ScRuIr2B (P4/mmm) | r²SCAN | electric field gradient V_zz at Sc: 0.00 ×10²¹ V/m² | ruthenium electric field gradient (EFG) asymmetry parameter: 0.00
Rb3LaO3 (Imma, No. 74) | r2SCAN shifted to the HSE06 gap | refractive index along the a axis at 589 nm: 1.84 | real part of the refractive index for E ∥ b at 589 nm: 1.81 | c-axis refractive index at 589 nm: 1.84
Bi2Se3 (P21/m) | r2SCAN+rVV10 (remark: without LO-TO splitting) | top zone-centre optical mode: 181 cm-1; vs measured: Bi2Se3 (rhombohedral alpha, R-3m): highest zone-centre phonon 172 cm⁻¹ (single crystal, Raman spectroscopy)
InSbSe2 (R-3m, No. 166), mobile holes (h⁺) | r2SCAN+SOC (remark: The undoped crystal's own electrons and holes change the coefficient by 10 μV/K or more up to 10²⁰ per cm³ at 300 K, up to 10²⁰ at 600 K and up to 10²⁰ at 900 K, and the second set's often at heavier doping and lower temperature too. Those values hang on the overlap, and on giving electrons and holes the same relaxation time. r2SCAN can close a real gap. HSE06 gives these bands no gap) | Seebeck coefficient (1e+18 cm⁻³ doping, 600 K): 26 uV/K | Seebeck coefficient (1e+19 cm⁻³ doping, 600 K): 34 uV/K | Seebeck coefficient (1e+20 cm⁻³ doping, 600 K): 92 uV/K | Seebeck coefficient (1e+21 cm⁻³ doping, 600 K): 71 uV/K